As measured, Tm2O3 (cubic, Ia-3, 80 atoms per cell) is found to have a volume of the conventional unit cell of 1164 Å³. PbI2 (P63mc, 6 atoms per cell, diffraction) was studied experimentally, and its volume of the conventional unit cell equals 251 Å³. As measured, Co2SiO4 (Pnma, Z = 4, diffraction) is found to have a volume of the conventional unit cell of 295.9 Å³. FeS (P63/mmc, 4 atoms per cell, diffraction) was studied experimentally, and its volume of the conventional unit cell equals 57.87 Å³.